| Formula | Space group | System | Theory | Remark | Calculated bandgap [eV] | experiment |
|---|---|---|---|---|---|---|
| HfIr3 | Pm-3m | +2.4% biaxial strain in the (001) plane | r2SCAN | - | 0.00 | - |
| Hg2As3Cl | C2/c | - | r²SCAN+rVV10 | - | 1.22 | - |
| Ag1 Bi1 I4 O12 | Cc, #9 | - | rev-vdW-DF2 | - | 2.13 | - |
| Ge1 S2 Se4 Sn2 | Cm, #8 | ultrathin sheet, 1 layer | HSE06@PBE | - | 0.99 | - |
| Ba2 Hg1 P2 | Ibam, #72 | - | r2SCAN | - | 0.76 | - |
| rock salt PbSe | - | (001) slab, 15.6 Å film | rSCAN | - | 0.97 | bulk PbSe (Fm-3m): band gap = 0.27 eV (powder, diffuse reflectance) |
| S1 Se2 Sn2 Te1 | P2/m, #10 | - | HSE06 | doubtful: the step to a band edge, which was taken from another method's bands, may not hold here | 0.26 | - |
| CsPbBr3 | Cmcm | - | DD-RSH-CAM with spin-orbit coupling | - | 3.61 | - |